Calculations on 6H-SiC (+3% uniaxial strain along [0001]) with PBEsol yield a lowest zone-center optical phonon frequency (negative if imaginary) of 138.1 cm-1, a lattice thermal conductivity (κxx + κyy + κzz)/3 at 300 K of 293.9 W/(m K), a 300 K lattice thermal conductivity (LTC) transverse to the c axis of 335.7 W/(m K), a κL along the c axis at 300 K of 210.4 W/(m K) and an average lattice thermal conductivity of the isotopically pure crystal at 300 K of 330.0 W/(m K). Experiment gives unstrained SiC (6H, P63mc) a thermal conductivity of 5 W/(cm K) (300 K), a thermal conductivity of 4.9 W/(cm K) (in the basal plane, 298 K) and a thermal conductivity of 273 W/(m K) (single crystal, along c, 300 K, semi-insulating).

With G0W0 with spin-orbit coupling, we obtain for RbSrCl3 (Pnma, orthorhombic) a calculated band gap Eg of 8.26 eV.

With PET-OMAD-S (machine-learned potential), we obtain for ordered Ge0.25Si0.75 (P2/m, monoclinic) a Hill shear modulus of 47.80 GPa, a Hill Young's modulus EH of 120.1 GPa, a ν_VRH of 0.257, a Vickers hardness (empirical model) of 7.217 GPa, an isotropic aggregate VP of 6.798 km/s and a speed of sound (shear waves, polycrystal) of 3.889 km/s.

With r2SCAN+U, we obtain for CoO (C2/m, monoclinic) a ρ of 6.41 g/cm3 and a decomposition energy (negative if stable) of 34 meV per atom. In the lab, CoO (rocksalt, Fm-3m) shows a density of 6.5 g/cm³.

With r2SCAN, we obtain for BaAlGeH (P3m1, trigonal) (+1.6% uniaxial strain along [0001]) a calculated smallest valence-to-conduction band gap at the same k-point of 1.472 eV.

Calculations on LaYRu4Si4 (Cmmm, orthorhombic) with PBEsol yield an isotropic aggregate VP of 5.929 km/s, a speed of sound (shear waves, polycrystal) of 3.309 km/s and an elastic Debye temperature θD of 428.4 K.

Calculations on Zn3PoBr4 (Cm, monoclinic) with r2SCAN+rVV10 yield a Fröhlich coupling constant for electrons of 1.26, a large electron polaron binding energy of 24.5 meV, a Fröhlich αh of 2.18, a binding energy of the large hole polaron of 44.9 meV, a mean longitudinal optical phonon energy ħω_LO of 19 meV and a total (electronic + ionic) dielectric constant used for polaron modeling of 7.9.

With r2SCAN, we obtain for CuAu-ordered Ga0.5Al0.5As (+1.6% uniaxial strain along [001], other dimensions held) an orientationally averaged effective hole mass (harmonic average) of 0.183 m_e, a strain energy of 1.924 meV per atom and a longitudinal stress in uniaxial tension (+) or compression (−) of 1.783 GPa.

Calculations on RbPt2CdIn (I-4m2, tetragonal) with r2SCAN yield a bulk modulus K of 72 GPa.

Calculations on MnNi2Be2 (P4/mmm, tetragonal) with r2SCAN yield a largest atomic magnetic moment of 3.44 Bohr magnetons, a magnetisation μ0M of 0.00 T, an unsigned degree of spin polarisation at EF of 0.0 % and a FM stabilisation energy against the most favourable competing order of -86 meV per magnetic atom.

Calculations on Cs3PO2S2 (Pnma, orthorhombic) (gap: G0W0) with G₀W₀@r2SCAN yield a calculated smallest direct gap from G₀W₀, neglecting the electron–hole interaction of 5.83 eV.

Calculations on PaHfTe4 (P2/m, monoclinic) with r2SCAN+rVV10 yield a ρ of 7.56 g/cm3, a decomposition energy (negative if stable) of 55 meV per atom, a cohesive energy Ec of 4.88 eV atom⁻¹ and a DOS(EF) of 0.36 per eV per atom.

With r2SCAN+rVV10, we obtain for Rb2SiF6 (Fm-3m) a volume of 15.9 Å³/atom.

Calculations on FeMo2O7 (P-1, triclinic) with r2SCAN+U yield a largest atomic magnetic moment of 3.47 Bohr magnetons, a magnetisation μ0M of 0.00 T and a FM stabilisation energy against the most favourable competing order of -1 meV per magnetic atom.

With r2SCAN, we obtain for NaZnAs (P63/mmc, hexagonal) an enthalpy of formation of -0.54 eV atom⁻¹.

Calculations on Heusler Fe2VAl with PBEsol, fully quasi-harmonic yield a fully quasi-harmonic average linear thermal expansivity at 300 K using the PBEsol functional of 7.6 ppm/°C.

Calculations on Ba2Pt (Fm-3m) with r2SCAN+rVV10 yield an enthalpy of formation of -0.66 eV atom⁻¹.

With LDA, we obtain for a two-dimensional structure of CdCl2 (P-4m2, tetragonal) (2 layers) a cleaving energy of 0.27 J m⁻².

With BLYP+D3(BJ), we obtain for defect chalcopyrite HgGa2S4 an orientationally averaged effective hole mass (harmonic average) of 0.418 m_e.

Calculations on ordered BaHf0.5Ti0.5O3 (P4/mmm, tetragonal) (at 8 GPa) with AM05 yield a calculated band gap Eg of 2.31 eV. Experiment gives BaHf0.5Ti0.5O3 (alloy, amorphous) an optical gap of 4.6 eV (film, spectroscopic ellipsometry).

With r2SCAN, we obtain for YMg2Pt (Fm-3m, cubic) an integrated solar absorptance A_sol of an optically flat surface of 47 %, a −Re(ε)/Im(ε) at a wavelength of 633 nm of 0.13, a 633 nm reflectivity of 54 % and a daylight transmittance at a film thickness of 10 nm of 31 %.

Calculations on Na3La3Sn2Se8 (C2, monoclinic) with HSE06 yield an enthalpy of formation of -1.55 eV atom⁻¹.

With r2SCAN, we obtain for V3CP (Cmcm) a net magnetization of 0.00 Bohr magnetons per atom.

With MACE-MPA-0 (machine-learned potential), we obtain for the (001) facet of Ba2SnO4 (I4/mmm, tetragonal) (6.7 Å film) a γ_surf of 0.52 J m⁻².

Calculations on LiFeF6 (R-3, rhombohedral) with PBE yield a largest atomic magnetic moment of 2.14 Bohr magnetons, a magnetisation μ0M of 0.00 T and a FM stabilisation energy against the most favourable competing order of -3 meV per magnetic atom.

Calculations on β-Mg2Si (-0.75% biaxial strain in the (001) plane) with SevenNet-l3i5 (machine-learned potential) yield a lowest zone-center optical phonon frequency (negative if imaginary) of 195.5 cm-1.

With r2SCAN, we obtain for Ti4CuGe (I422) a ρ of 5.68 g/cm3, a cohesive energy Ec of 4.73 eV atom⁻¹ and a DOS(EF) of 0.885 per eV per atom.

With r2SCAN+rVV10, we obtain for LiHfS2 (P-3m1, trigonal) an enthalpy of formation of -1.72 eV atom⁻¹.

Calculations on Rb2LiGaF6 (P-3m1, trigonal) with r2SCAN yield an εp of occupied Rb states of -6.51 eV.

With r2SCAN+rVV10, we obtain for ScHCl (R-3m) a ρ of 2.95 g/cm3, a decomposition energy (negative if stable) of -79 meV per atom, a cohesive energy Ec of 4.23 eV atom⁻¹ and a DOS(EF) of 0.20 per eV per atom.

Calculations on Ho2(BF4)3F3 (C2) with HSE06 yield a volume of 13.4 Å³/atom.

Calculations on KNaZnO2 (C2/c, monoclinic) with r2SCAN yield a volume of 14.9 Å³/atom. In experiments on KNaZnO2 (P21/c), the volume is 15.13 Å³/atom (diffraction).